Sr₂CrWO₆ double perovskite [I4/m, No. 87]; r²SCAN+U; mean atomic volume: 12.2 Å3/atom
PdTiF₆ [R3̄, No. 148]; r²SCAN+rVV10; mean atomic volume: 12.8 Å3/atom
ordered Sn₀.₅Ge₀.₅N [I4̄2d, No. 122]; optB88-vdW; mean atomic volume: 15.2 Å3/atom
HfBr₃ [P6₃/mcm, No. 193]; r²SCAN+rVV10; mean atomic volume: 29.8 Å3/atom
Rb₂Tl₃InCr₆O₂₄ [C2/m, No. 12]; r²SCAN+rVV10; mean atomic volume: 16.1 Å3/atom
ErHTe [P6₃/mmc, No. 194]; PBE; mean atomic volume: 19.1 Å3/atom
Na3SbS4 [P42/nmc]; r2SCAN; mean atomic volume: 28.4 Å3/atom; vs measured: Na3SbS4 (P-421c): volume = 23.39 Å³/atom (diffraction)
AgRh [P4/mmm]; LDA (remark: doubtful); mean atomic volume: 14.7 Å3/atom
La₂IrAs [R3̄m, No. 166]; r²SCAN+rVV10; mean atomic volume: 27.4 Å3/atom
NaLaCo₄B₄ [P4/mmm, No. 123]; r2SCAN; mean atomic volume: 12.9 Å3/atom
La₃Y₄Th₄ [I4/mmm, No. 139]; PBEsol; mean atomic volume: 31.5 Å3/atom
K₂Zn(SeO₃)₂ [R3̄m, No. 166]; r²SCAN+rVV10; mean atomic volume: 14.6 Å3/atom
Bi₃Te₂S [P3̄m1, No. 164]; r²SCAN+rVV10; mean atomic volume: 32.3 Å3/atom
CsNiTaTeSe₂ [Cmcm, No. 63]; r²SCAN+rVV10; mean atomic volume: 26.4 Å3/atom
Ga₂S₃ [Cmc2₁, No. 36]; r2SCAN; mean atomic volume: 20.8 Å3/atom; vs measured: Ga2S3 (Cc): volume = 21.34 Å³/atom (294 K, diffraction)
HfGeTe₂Se [P2₁/m, No. 11]; r²SCAN+rVV10; mean atomic volume: 29.4 Å3/atom
niningerite (MgS); r²SCAN+rVV10; mean atomic volume: 17.5 Å3/atom; vs measured: volume = 17.61 Å³/atom (diffraction)
TaWC [P3m1, No. 156]; BLYP+SOC; mean atomic volume: 13.8 Å3/atom
LaNbS₄ [C2/c, No. 15]; r2SCAN; mean atomic volume: 23.6 Å3/atom
Pd3CuAl6 [P-3m1]; r2SCAN; mean atomic volume: 15.7 Å3/atom
BaSrNCl [P21/m]; r²SCAN+rVV10; mean atomic volume: 24.9 Å3/atom
MoCo₂Ag [P4/mmm, No. 123]; MACE-MPA-0 (machine-learned potential); mean atomic volume: 13.5 Å3/atom
CaGeN₂ [R3̄m, No. 166]; r2SCAN; mean atomic volume: 17.8 Å3/atom
β-cristobalite SiO₂ [I4̄2d, No. 122], +1% (001) biaxial strain; Vashishta (force field); mean atomic volume: 14.7 Å3/atom; vs measured: unstrained SiO2 (P3221): volume = 12.56 Å³/atom (diffraction)
Cs2PbVCl6 [Fm-3m]; PBE; mean atomic volume: 31.2 Å3/atom
Li₂PtSi₃ [R3̄m, No. 166]; r2SCAN; mean atomic volume: 14.7 Å3/atom
Ti₂O₃F₂ [Cmmm, No. 65]; vdW-DF3-opt2; mean atomic volume: 12.8 Å3/atom
Na₃RhSn₄ [P4/mmm, No. 123]; r²SCAN+rVV10; mean atomic volume: 22.3 Å3/atom
ScMg4 [I4/m]; vdW-DF-C09; mean atomic volume: 22.6 Å3/atom
TmRh2P2 [P-3m1]; r2SCAN; mean atomic volume: 16.7 Å3/atom
antifluorite Rb₂Se; r2SCAN; mean atomic volume: 43.5 Å3/atom; vs measured: volume = 42.97 Å³/atom (diffraction)
AgPbSI [P3m1, No. 156]; r2SCAN; mean atomic volume: 30.2 Å3/atom